Simulation summary

Measurements on Ag (Fm-3m) find a mean surface energy of 1.13 J/m². Within r²SCAN, the (101̄0) 2H-silver surface (top layer Ag, then Ag) is found to have a surface energy of 0.95 J/m².
Within SOGGA, PbCd₂HgSe₄ in I4̄2m, no. 121 is found to have an elastic Debye temperature of 94.82 K.
Within r²SCAN, Ba₆Ga₅N in R3̄c, no. 167 is found to have a resistivity times mean free path along worst axis of 115 ×10⁻¹⁶ Ω m².
ordered SnSb₀.₈As₀.₂ in I4/mmm, no. 139 was studied in r2SCAN+rVV10, where its plasma frequency equals 7.58 eV, its rms Fermi velocity equals 13.1 ×10⁵ m/s, its resistivity times mean free path equals 11.8 ×10⁻¹⁶ Ω m², its lowest plasma frequency equals 7.57 eV, its highest plasma frequency equals 7.60 eV and its resistivity times mean free path along best axis equals 11.5 ×10⁻¹⁶ Ω m².
P on Si's site in Ag2ZnSiS4 in Pc was studied in r2SCAN with HSE06 band edges (remark: further charges may be stable), where its zero phonon line (hole capture at charge -1) equals 2.14 eV, its relaxation energy (hole capture at charge -1) equals 0.60 eV, its mean phonon energy (hole capture at charge -1) equals 30 meV, its lower bound on the Huang Rhys factor (hole capture at charge -1) equals 19.9, its classical barrier to nonradiative capture (hole capture at charge -1) equals 1.00 eV and its emission peak if radiative (hole capture at charge -1) equals 1.55 eV.
Within r²SCAN, xenotime thulium phosphate (at 300 K) is found to have a lattice thermal conductivity of 16 W/(m K), an isotopically pure lattice thermal conductivity of 16 W/(m K), a lattice thermal conductivity in 100 nm grains of 8.7 W/(m K), a lattice thermal diffusivity of 6.8 mm²/s, an isochoric heat capacity of 2.38 MJ/(m³ K) and a heat capacity weighted anharmonic linewidth percent of frequency of 1.1.
Within r2SCAN+rVV10, the 121Sb Mössbauer spectrum of TlSbTeSe in R3m is found to have an isomer shift against InSb (Sb) of -7.19 mm/s, a quadrupole coupling (Sb) of 0.44 mm/s, a field gradient Vzz (Sb) of -1.01 ×10²¹ V/m² and a field gradient's asymmetry (Sb) of 0.00.
Within r2SCAN+U, FeNpTiO₆ in P4₂nm, no. 102 is found to have an electron density of states mass of 6.7 m_e, an effective density of conduction states at 300 K of 4.4e+20 per cm³, a distance to the next conduction band of its spin of 0.03 eV, a hole mass of 6.3 m_e, a hole density of states mass of 12 m_e and an effective density of valence states at 300 K of 1e+21 per cm³.
MgRh₃In₂ in P4/mmm, no. 123 was studied in r²SCAN, where its plasma frequency equals 4.61 eV, its rms Fermi velocity equals 7.30 ×10⁵ m/s, its resistivity times mean free path equals 19.8 ×10⁻¹⁶ Ω m², its lowest plasma frequency equals 4.09 eV, its highest plasma frequency equals 4.84 eV and its resistivity times mean free path along best axis equals 18.3 ×10⁻¹⁶ Ω m².
Hgᵢ in ordered Hg₀.₇₅Cd₀.₂₅S in Pmn2₁, no. 31 was studied in r2SCAN+rVV10 with HSE06 band edges (remark: further charges may be stable), where its transition level above valence band (+2/+1) equals 0.87 eV, its transition level below conduction band (+2/+1) equals 0.02 eV, its transition level above valence band (+1/0) equals 0.89 eV and its transition level below conduction band (+1/0) equals 0.00 eV.
Within r²SCAN, TlZr2(PO4)3 in R-3c (at 300 K) is found to have a frequency below which heat is carried (90%) of 342 cm-1.
As measured, MgO (Fm-3m) has a band gap of 7.8 eV (magnesia). Within HSE, periclase (magnesium oxide) is found to have a theoretical band gap of 6.56 eV.
V_Sn in Ba₃Sn₂P₄ in P2₁/c, no. 14 (site 4e at 0.35 0.62 0.41) was studied in r2SCAN+rVV10 with HSE06 band edges (remark: further charges may be stable), where its transition level above valence band (-3/-4) equals 1.33 eV and its transition level below conduction band (-3/-4) equals 0.01 eV.
Within r²SCAN, Ta3W5 in Im-3m is found to have a shear modulus of 103 GPa and a Young's modulus of 274 GPa.
W on Y's site in YWN3 in C2/c (site 4e at 0 0.09 0.25) was studied in r2SCAN with HSE06 band edges, where its unpaired electrons (charge +3) equals 0.00, its unpaired electrons (charge +2) equals 1, its unpaired electrons (charge +1) equals 2, its unpaired electrons (charge 0) equals 3 and its unpaired electrons (charge -1) equals 2.
Within r²SCAN, Ba₂SrCu₂ in P4/mbm, no. 127 is found to have a plasma frequency of 2.02 eV, a rms Fermi velocity of 3.30 ×10⁵ m/s, a resistivity times mean free path of 41.9 ×10⁻¹⁶ Ω m², a lowest plasma frequency of 1.98 eV, a highest plasma frequency of 2.10 eV and a resistivity times mean free path along best axis of 39.8 ×10⁻¹⁶ Ω m².
Measurements on NbN (P63/mmc) find a volume of 10.55 Å³/atom (diffraction). Within PET-OMAD-S (machine-learned potential), delta′-niobium nitride is found to have a volume of 10.4 Å³ per atom.
Hf₂Zr₄C₃Sb₃ in C2/c, no. 15 was studied in r²SCAN, where its mean Bader basin volume (Hf) equals 13.6 Å³, its mean Bader basin volume (Zr) equals 13.8 Å³, its mean Bader basin volume (C) equals 15.3 Å³ and its mean Bader basin volume (Sb) equals 28.5 Å³.
Within r²SCAN, SrMg2Au in Cmcm is found to have a plasma energy of 4.3 eV, a root mean square Fermi speed of 0.60 ×10⁶ m/s, a states of both spins at Fermi level of 0.52 per eV per atom, an electron phonon coupling lambda of 0.29, a transport electron phonon coupling of 0.29 and a phonon energy below which half of the transport coupling lies of 12 meV.
Within GGA-PBEsol, CoPt6In in P4/mmm (-0.5% biaxial strain in the (001) plane) (remark: not the ground state) is found to have a volume of 15.0 Å³ per atom.
Y3O4Cl in Cmcm was studied in r2SCAN shifted to the HSE06 gap, where its onset of direct absorption at 1 per μm equals 6.15 eV, its theoretical onset above band gap equals 0.45 eV, its onset of direct absorption at 10 per μm equals 6.93 eV, its direct absorption at 589 nm equals 0.00 per μm and its efficiency of an ideal solar cell 0.5 μm thick by direct absorption equals 0.0 %.
Within r²SCAN, NaLiCdO₂ in P3m1, no. 156 is found to have a shear modulus of 27 GPa and a Young's modulus of 73 GPa.
Within GGA-PBEsol, K₂HgSnTe₄ in I4̄2m, no. 121 is found to have an energy of formation of -0.55 eV per atom.
IrSiSe in P2₁/c, no. 14 was studied in r²SCAN, where its rms displacement at 298 K (Ir, a) equals 0.054 Å, its rms displacement at 298 K (Ir, b) equals 0.051 Å, its rms displacement at 298 K (Ir, c) equals 0.053 Å, its rms displacement at 298 K (Si, a) equals 0.064 Å, its rms displacement at 298 K (Si, b) equals 0.062 Å and its rms displacement at 298 K (Si, c) equals 0.062 Å.